pyrite-type MnSe2 (Pa-3): theory against experiment

Volume
- calculated, r²SCAN+rVV10: 21.5 Å³/atom
- calculated, B3LYP: 23.58 Å³/atom
- calculated, HSE06: 22.38 Å³/atom
- calculated, LAK: 23.33 Å³/atom
- calculated, vdW-DF2: 23.83 Å³/atom
- calculated, r²SCANh: 22.24 Å³/atom
- calculated, PBE0: 22.4 Å³/atom
- calculated, PBE+U: 23.23 Å³/atom
- calculated, BLYP: 23.16 Å³/atom
- calculated, r2SCAN: 21.91 Å³/atom
- calculated, r²SCAN0: 22.44 Å³/atom
- calculated, SCAN: 21.7 Å³/atom
- calculated, HSEsol: 21.51 Å³/atom
- calculated, RPBE: 22.58 Å³/atom
- experiment: 22.02 Å³/atom (diffraction)

Bulk modulus
- calculated, r2SCAN: 56 GPa
- experiment: 56.1 GPa (powder, synchrotron X-ray diffraction in a diamond-anvil cell)

Thermal expansion at 300 K
- calculated, r2SCAN: 13.2 10⁻⁶/K
- calculated, r²SCAN, quasi-harmonic to first order: 12.5 10⁻⁶/K
- experiment: 20 10⁻⁶/K (pyrite, 346 to 795 K, lattice constant vs temperature)